| Element | Ionization energy (kJ/mol) |
|---|---|
| indium (In) | 558 |
| zirconium (Zr) | 640 |